Formula & Space group & System & expt. & Method & Result \\
\hline
Ta₃Mn₄Ga & P4/mmm & - & - & r²SCAN & bulk modulus B0 176 GPa \\
magnesium germanium nitride & I-42d & point defect V_Ge & - & r2SCAN with HSE06 band edges & E(+4/+3) - E_VBM 0.35 eV; E_CBM - E(+4/+3) 3.60 eV; E(+3/+2) - E_VBM 0.77 eV; E_CBM - E(+3/+2) 3.19 eV; E(+2/+1) - E_VBM 1.40 eV; E_CBM - E(+2/+1) 2.56 eV \\
RbNa₂P & Fm-3m & - & - & DFT-LDA & harmonic mean of the directional hole effective masses 0.238 m₀ \\
palladium tetrafluoride & Cmce & - & PdF4 (Fdd2): volume = 12.57 Å³/atom (diffraction) & r2SCAN+rVV10 & volume per atom 11.6 Å³ per atom \\
ZrCrGe & P-62m & - & - & r²SCAN & net magnetization 0.48 T; electron spin polarisation at εF -29 % \\
Sr₈Cr₃RuO₁₆ & I422 & - & - & r2SCAN+U & nearest-neighbour Cr–O distance 1.88 Å; nearest-neighbour Ru–O distance 1.92 Å; nearest-neighbour Sr–O distance 2.46 Å \\
La₈In & C2/m & - & - & r²SCAN & spectral width of the indefinite-permittivity range 0.00 eV; absorptive part ε2 of the interband dielectric function averaged from 800 to 2500 nm 58 \\
C₉H₄Br₃N & P2₁/c & - & - & r2SCAN+rVV10 shifted to the HSE06 gap & refractive index at 589 nm in a direction 19° from the a axis 1.71; refractive index n along [010] at λ = 589 nm 2.08; refractive index at 27° from [001] at a wavelength of 589 nm 2.35 \\